- PtBi4 in I41/a: r²SCAN+rVV10 free-carrier plasma frequency 3.62 eV, RMS Fermi velocity 5.46 ×10⁵ m/s, ρ0 × λ 22.8 ×10⁻¹⁶ Ω m², minimum unscreened plasma frequency 3.61 eV, maximum plasma energy ħω_p 3.65 eV, ρ0λ along the best axis 21.6 ×10⁻¹⁶ Ω m²
- LaYAg2 in P4/mmm: DFT-r2SCAN free-carrier plasma frequency 4.51 eV, RMS Fermi velocity 5.58 ×10⁵ m/s, ρ0 × λ 13.9 ×10⁻¹⁶ Ω m², minimum unscreened plasma frequency 4.31 eV, maximum plasma energy ħω_p 4.88 eV, ρ0λ along the best axis 12.1 ×10⁻¹⁶ Ω m²
- MgRh6Sb4 in P-6m2: DFT-r2SCAN free-carrier plasma frequency 3.01 eV, RMS Fermi velocity 3.66 ×10⁵ m/s, ρ0 × λ 23.2 ×10⁻¹⁶ Ω m², minimum unscreened plasma frequency 2.85 eV, maximum plasma energy ħω_p 3.30 eV, ρ0λ along the best axis 19.5 ×10⁻¹⁶ Ω m²
- ZrCu2Zn in P63/mmc: DFT-r2SCAN free-carrier plasma frequency 4.10 eV, RMS Fermi velocity 4.38 ×10⁵ m/s, ρ0 × λ 13.3 ×10⁻¹⁶ Ω m², minimum unscreened plasma frequency 3.38 eV, maximum plasma energy ħω_p 4.41 eV, ρ0λ along the best axis 11.5 ×10⁻¹⁶ Ω m²
- ordered BaGa2.5Al1.5 in Ibam: DFT-r2SCAN free-carrier plasma frequency 3.80 eV, RMS Fermi velocity 7.03 ×10⁵ m/s, ρ0 × λ 25.9 ×10⁻¹⁶ Ω m², minimum unscreened plasma frequency 2.38 eV, maximum plasma energy ħω_p 4.48 eV, ρ0λ along the best axis 19.2 ×10⁻¹⁶ Ω m²
- Zr2Ga in I4/mcm: DFT-r2SCAN free-carrier plasma frequency 4.03 eV, RMS Fermi velocity 3.88 ×10⁵ m/s, ρ0 × λ 12.6 ×10⁻¹⁶ Ω m², minimum unscreened plasma frequency 3.54 eV, maximum plasma energy ħω_p 4.86 eV, ρ0λ along the best axis 9.56 ×10⁻¹⁶ Ω m²
- BaNi2SbAs in P4/nmm: DFT-r2SCAN free-carrier plasma frequency 3.92 eV, RMS Fermi velocity 4.25 ×10⁵ m/s, ρ0 × λ 14.8 ×10⁻¹⁶ Ω m², minimum unscreened plasma frequency 1.77 eV, maximum plasma energy ħω_p 4.63 eV, ρ0λ along the best axis 10.8 ×10⁻¹⁶ Ω m²
- YMgPt4Ga2 in R-3m: DFT-r2SCAN free-carrier plasma frequency 5.27 eV, RMS Fermi velocity 6.52 ×10⁵ m/s, ρ0 × λ 13.2 ×10⁻¹⁶ Ω m², minimum unscreened plasma frequency 3.79 eV, maximum plasma energy ħω_p 5.87 eV, ρ0λ along the best axis 10.5 ×10⁻¹⁶ Ω m²
- Pb2InGeS5 in Cmc21: DFT-r2SCAN free-carrier plasma frequency 2.04 eV, RMS Fermi velocity 5.47 ×10⁵ m/s, ρ0 × λ 81.6 ×10⁻¹⁶ Ω m², minimum unscreened plasma frequency 0.69 eV, maximum plasma energy ħω_p 3.36 eV, ρ0λ along the best axis 34.9 ×10⁻¹⁶ Ω m²
- C40 TaSi2 in P6222: DFT-r2SCAN free-carrier plasma frequency 3.65 eV, RMS Fermi velocity 4.91 ×10⁵ m/s, ρ0 × λ 19.7 ×10⁻¹⁶ Ω m², minimum unscreened plasma frequency 3.34 eV, maximum plasma energy ħω_p 4.20 eV, ρ0λ along the best axis 19.5 ×10⁻¹⁶ Ω m² [experiment: plasma energy = 2.6 eV (Drude fit to optical constants)]
- KLiFe2P2 in P4mm: DFT-r2SCAN free-carrier plasma frequency 0.89 eV, RMS Fermi velocity 2.40 ×10⁵ m/s, ρ0 × λ 155 ×10⁻¹⁶ Ω m², minimum unscreened plasma frequency 0.73 eV, maximum plasma energy ħω_p 0.95 eV, ρ0λ along the best axis 134 ×10⁻¹⁶ Ω m²
- VMoRh6 in P-6m2: DFT-r2SCAN free-carrier plasma frequency 4.74 eV, RMS Fermi velocity 4.38 ×10⁵ m/s, ρ0 × λ 10.5 ×10⁻¹⁶ Ω m², minimum unscreened plasma frequency 4.72 eV, maximum plasma energy ħω_p 4.80 eV, ρ0λ along the best axis 9.59 ×10⁻¹⁶ Ω m²